DFT results

r2SCAN run on Au2TiAl (P4/mmm) finished: NN Au–Al separation = 2.72 Å, NN Au–Ti separation = 2.86 Å
HISS run on RhTeS2 (C2/m), +1.6% biaxial strain in the (001) plane finished: lowest zone-center optical phonon frequency (negative if imaginary) = -36.30 cm-1
r2SCAN run on tetragonal Ru₅NbZr₂Si₂ (P4/mbm, #127) finished: unscreened Drude plasma energy = 2.67 eV, smallest eigenvalue of the unscreened plasma frequency tensor = 0.76 eV, energy of the lowest plasmon mode = 21.04 eV, solar absorptance of an opaque sample = 46 %, visible transmittance T_vis at a film thickness of 10 nm = 14 %, hyperbolic spectral bandwidth Δ(ħω) = 0.18 eV
r²SCAN+rVV10 run on rhombohedral RhNiSrBa (R3m, #160) finished: real permittivity ε′ at 633 nm = 0.74, optical dielectric constant (imaginary part, 633 nm) = 13
r2SCAN run on tetragonal Pt₄SeS₃ (P-4m2, #115) finished: dE_g/dT at 300 K = -0.24 meV/K, ΔE_g(ZPR) = -41 meV, ΔE_g at 300 K relative to the static-lattice gap = -92 meV, E_g(300 K) − E_g(0 K) = -51 meV, mean optical dielectric constant = 13.20
r2SCAN run on trigonal Sn₆MgSr₂ (P-3m1, #164) finished: mean atomic volume = 29.0 A^3/atom
r2SCAN run on Mg2CuGa8 (P4/mmm) finished: hyperbolic spectral bandwidth Δ(ħω) = 0.00 eV, average interband ε₂ between 800 and 2500 nm = 78
B3LYP run on klockmannite CuSe (P63/mmc) finished: calculated band-gap energy = 0.00 eV
r2SCAN run on orthorhombic Al₈Rh₂Mo (Immm, #71) finished: imaginary part of the interband dielectric function at 0.5 eV = 14, imaginary part of the interband dielectric function at 0.75 eV = 24, imaginary part of the interband dielectric function at 1 eV = 21, imaginary part of the interband dielectric function at 1.25 eV = 17, imaginary part of the interband dielectric function at 1.5 eV = 14, imaginary part of the interband dielectric function at 2 eV = 14
r²SCAN shifted to the HSE06 gap run on tetragonal FeCuCa₂O₃Se (P4/nmm, #129) finished: calculated energy difference ΔE (absorption onset minus band gap) = 0.18 eV, direct absorption onset at α = 10 μm⁻¹ = 3.58 eV, linear absorption coefficient (direct transitions, 589 nm) = 0.00 per μm, photovoltaic efficiency limit of a 0.5 μm film from direct optical transitions = 13.3 %
r2SCAN run on tetragonal Ga₂Rh₃Co (P4/mmm, #123) finished: local magnetic moment on Co = 2.27 Bohr magnetons
r2SCAN run on orthorhombic NbK₇As₄ (Pmn2₁, #31), neutral K monovacancy (3-fold site), 24-atom cell finished: total magnetization of the cell = 1 Bohr magnetons, highest spin moment of any atom = 0.177 Bohr magnetons
r2SCAN run on monoclinic AlInAu₂ (P2₁/m, #11) finished: ħω_p = 6.87 eV, RMS Fermi velocity = 11.6 ×10⁵ m/s, ρ_0 × λ = 12.6 ×10⁻¹⁶ Ω m², lowest plasma frequency ω_p = 5.42 eV, maximum plasma energy ħω_p = 8.05 eV, resistivity × MFP along the best axis = 9.40 ×10⁻¹⁶ Ω m²
r2SCAN run on hexagonal Ga₃PdRh₂Sc₃ (P-62m, #189) finished: unscreened Drude plasma energy = 3.72 eV, smallest eigenvalue of the unscreened plasma frequency tensor = 3.53 eV, energy of the lowest plasmon mode = 12.42 eV, solar absorptance of an opaque sample = 41 %, visible transmittance T_vis at a film thickness of 10 nm = 25 %, hyperbolic spectral bandwidth Δ(ħω) = 0.00 eV
r2SCAN run on Ca3Ga2Ge4O14 (C2), (100) surface, ending in O over Ca finished: outward shift δz of outer O atoms with respect to mid-slab = -0.08 Å
r2SCAN run on orthorhombic CoNb₅ (Cmmm, #65) finished: unscreened Drude plasma energy = 5.84 eV, smallest eigenvalue of the unscreened plasma frequency tensor = 5.43 eV, energy of the lowest plasmon mode = 13.39 eV, −Re(ε)/Im(ε) at a wavelength of 633 nm = 0.28, solar absorptance of an opaque sample = 32 %, visible transmittance T_vis at a film thickness of 10 nm = 16 %
B3LYP run on monoclinic Zn₁₅HgO₁₆ (Cm, #8) finished: mean atomic volume = 12.6 A^3/atom
HSE06 run on monoclinic AlAuS₂ (P2/c, #13), +0.75% uniaxial strain along [001] finished: longest center-to-vertex distance in the S coordination polyhedron = 2.480 Å, average strain perpendicular to the loading direction = -0.140 %
r2SCAN run on cubic Sc₃Te₃Se (I4₁32, #214) finished: rigidity modulus = 35 GPa, Young's modulus = 84 GPa
r2SCAN run on cubic Ir₄Cu₃CaO₁₂ (Im-3, #204) finished: rigidity modulus = 77.5 GPa, Young's modulus = 210 GPa, Poisson's ratio = 0.36, crystallographic density D_x = 9.54 g cm⁻³, B = 242 GPa, A_U = 0.31
HSE06 run on orthorhombic Bi₂Sr₂O₅ (Pnma, #62), Si substitutional on Bi (site 2 of 2), 1 in 8 (remark: doubtful: it includes the strain energy of another functional's geometry) finished: substitution energy E_sub = -2.99 eV
HSE06 run on triclinic ZrCaGeO₅(1 0 0) (P-1, #2), outermost layer GeO, subsurface O, from the bulk band edges finished: conduction band minimum below the vacuum level = 4.11 eV
r2SCAN run on rhombohedral lutetium carbodiimide (Lu₂(CN₂)₃) (R-3c, #167) finished: mean atomic volume = 15.3 A^3/atom; vs lab value: volume 15.13 Å³/atom (293 K, diffraction)
r²SCAN+rVV10 with HSE06 band edges run on Fm-3m KBr(110) on R-3c Al2O3(01-12) finished: valence band discontinuity ΔE_v (positive if higher in KBr) = 0.728 eV, conduction band discontinuity ΔE_c (positive if higher in KBr) = -1.95 eV
r²SCAN+rVV10 run on tetragonal SnAg₄Ba₂Sb₃ (P-4m2, #115) finished: Bader partial charge averaged over Ba sites = 1.31 e, Bader partial charge averaged over Ag sites = -0.27 e, Bader partial charge averaged over Sn sites = 0.02 e, Bader partial charge averaged over Sb sites = -0.53 e
r2SCAN run on stannite copper cadmium germanium sulfide finished: crystallographic density D_x = 4.620 g cm⁻³, mean nearest-neighbor separation = 2.300 Å, unit-cell edge length a = 5.498 Å, cell length c = 10.47 Å, mean bond length between the S site and its 4 nearest neighbours = 2.350 Å; vs lab value: Cu2CdGeS4 (orthorhombic, Pmn21): density 4.6067 g/cm³ (X-ray density)
r2SCAN run on orthorhombic Sc₂Ba₂O₅ (Pnma, #62) finished: Pugh's ductility index (B/G) = 2.11, longitudinal speed of sound = 5.91 km s⁻¹, transverse elastic wave velocity v_t = 3.18 km s⁻¹, mean acoustic wave velocity = 3.55 km s⁻¹, θ_Debye = 417 K, lower limit of lattice thermal conductivity = 1.1 W m⁻¹ K⁻¹
HSE06 run on monoclinic NbGaPbO₅ (C2/c, #15) finished: calculated minimum direct band gap = 3.42 eV, calculated SOC-corrected band gap = 3.39 eV, calculated min. direct gap (incl. SOC) = 3.39 eV
HSE06 run on trigonal Tc₂CoO₈ (P-3m1, #164) finished: max. abs. magnetic moment per Co atom (within atomic spheres) = 2.62 Bohr magnetons
HSE06 run on Rb2ZrTe3 (P21/c) finished: calculated minimum direct band gap = 0.80 eV, calculated SOC-corrected band gap = 0.68 eV, calculated min. direct gap (incl. SOC) = 0.68 eV
r2SCAN run on LaCuO3 (Pbcm) finished: electric field gradient V_zz at La = -7.44 ×10²¹ V/m², η_Q(La) = 0.13, La quadrupolar coupling constant C_Q (absolute value) = 37.1 MHz, highest La NQR frequency = 7.93 MHz, electric field gradient V_zz at Cu = -9.68 ×10²¹ V/m², η_Q(Cu) = 0.06
r²SCAN+rVV10 run on triclinic C₁₈H₃₂MnN₂O₈P₂ (P-1, #2) finished: number of 2p electrons per nitrogen atom in filled states = 3.2, band center ε_2p − E_VBM of occupied N states = -5.54 eV, number of 1s electrons per hydrogen atom in filled states = 0.6, band center ε_1s − E_VBM of occupied H states = -6.63 eV, number of 3d electrons per manganese atom in filled states = 5.2, band center ε_3d − E_VBM of occupied Mn states = -1.81 eV